Zr-Cu-In compound ZrCu8In3 in P3m1, trigonal
functional: r2SCAN
formation energy: -0.10 eV/atom

Ac-Pd-Ga compound AcPdGa in P-6m2, hexagonal
functional: r2SCAN
ε2^inter(0.5 eV): 42
ε2^inter(0.75 eV): 52
ε2^inter(1 eV): 43
ε2^inter(1.25 eV): 30
ε2^inter(1.5 eV): 22
ε2^inter(2 eV): 9.7

As1 Nb1 O5 in P4/n, tetragonal, V_{O}, direct coordinates 0.25 0.25 0.73, Wyckoff symbol 2c
functional: r2SCAN with HSE06 band edges
remark: further charges may be stable
zero-phonon line (ZPL) for hole capture at q = +1: 3.90 eV
reorganization energy for hole capture by the q = +1 defect: 0.69 eV
mean energy of the phonons coupled to hole capture by a centre of charge +1: 96 meV
lower bound on the Huang–Rhys factor S for hole capture in charge state +1: 7.2
classical hole capture barrier from the configuration coordinate diagram (initial charge +1): 3.74 eV
emission peak energy for radiative hole capture in charge state +1: 3.21 eV

Ca2HfO4 (calcium hafnium oxide) in P42/ncm, tetragonal, (100) surface plane
functional: r2SCAN
remark: may be polar
surface energy γ: 2.56 J m-2

Fe-Co-Pt compound FeCoPt in I4mm, tetragonal, (110) surface plane
functional: r2SCAN
work function Φ: 4.87 eV

neighborite (NaMgF3)
functional: revPBE+D3
formation energy: -3.23 eV/atom
measured: formation enthalpy = -1702 kJ/mol (powder, 298 K, precipitation calorimetry)

NiB4O7 in Cmcm
functional: r2SCAN+U
dω/dP of the highest-frequency phonon: 3.8 cm-1/GPa
mode gamma of the highest-energy phonon: 0.74
minimum Grüneisen coefficient of vibrational modes with wavenumbers of at least 50 cm-1: -0.9
elastic bulk modulus: 233 GPa

Tb4ZrAl15 in R-3m
functional: r2SCAN
remark: metallic, and in good metals electrons carry most of the heat
electronic heat conductivity λe at 300 K by the Wiedemann–Franz–Lorenz law: 33 W/m-K
bulk modulus divided by modulus of rigidity: 1.28
speed of sound (longitudinal): 5.93 km/s
shear sound velocity: 3.67 km/s
average sound velocity: 4.04 km/s
Debye characteristic temperature: 453 K
minimum lattice thermal conductivity: 1.0 W/m-K

Ba2 O1 P2 Sr2 in I4/mmm, tetragonal, +2% (001) biaxial strain
functional: PBEsol
lowest q = 0 optical phonon frequency ν_opt (minus sign if imaginary): 31.76 cm-1

Mn1 O8 P2 Ti1 in R3, rhombohedral
functional: r2SCAN+U
nearest-neighbour P–O distance: 1.49 Å
nearest-neighbour Ti–O distance: 1.86 Å
nearest-neighbour Mn–O distance: 2.04 Å

(NixMg1−x)2V2O7 (x = 0.375) in P21/c, monoclinic, random-alloy phase
functional: HSE06
theoretical band-gap energy: 4.13 eV

C20H40Cl2CoN8O6 in P-1
functional: r2SCAN+rVV10
saturation magnetization: 0.050 T

Fm-3m TaC(100) on Fm-3m Au(100)
functional: r2SCAN+rVV10
work of separation: 2.01 J m-2
shortest film–substrate distance: 2.27 Å
work function of TaC minus that of Au: -1.39 eV

NaSe in P63/mmc
functional: PBEsol
K0: 25 GPa

Ta3NbV2C6 (tantalum niobium vanadium carbide) in P3m1, trigonal
functional: PBEsol
lowest q = 0 optical phonon frequency ν_opt (minus sign if imaginary): 78.40 cm-1

Ga1 In5 P5 Sb1 in Pmm2, orthorhombic, neutral V_{In} (site 2 of 5), 24-atom host supercell, chemical potentials taken from the elemental phases
functional: HSE06
remark: doubtful: it includes the strain energy of another functional's geometry
formation energy: 2.84 eV